Calculated properties

Calculations on strontium hexafluorogermanate [Fm-3m] with HSE yield a computed band gap of 8.7 eV.

Calculations on Tl₃PuBr₂Cl₆ [C2/m] with r²SCAN+rVV10 yield a computed band gap of 0.0 eV.

With HSE, we obtain for cinnabar-type mercuric selenide a computed band gap of 2.1 eV. In the lab, HgSe (F-43m) shows a band gap of 0.0 eV (zero-gap material).

With HSE, we obtain for a (11-20)-oriented surface of BaMgAuZn [R3m] (7.0 Å thin film) a computed band gap of 0.0 eV.

With HSE, we obtain for Na₄Mn₃TaS₈ [R-3m] a computed band gap of 0.0 eV.

With HSE, we obtain for MnIn₂Cl₂F₂ [C2/m] a computed band gap of 2.7 eV.

With HSE, we obtain for ordered ZnTe₀.₅S₀.₅ [R3m] a computed band gap of 1.3 eV. In the lab, ZnTe0.5S0.5 (alloy) shows a band gap of 2.36 eV.

Calculations on CdCo₂P₂ [I4/mmm] ((100) biaxial strain, ε = +1.5%) with HSE yield a computed band gap of 0.0 eV.

Calculations on Cd5ZnO6 [C2/m] with r²SCAN yield a computed band gap of 0.2 eV. Measurements on Cd5ZnO6 (alloy, Fm-3m) find a band gap of 1.09 eV (film, ARPES).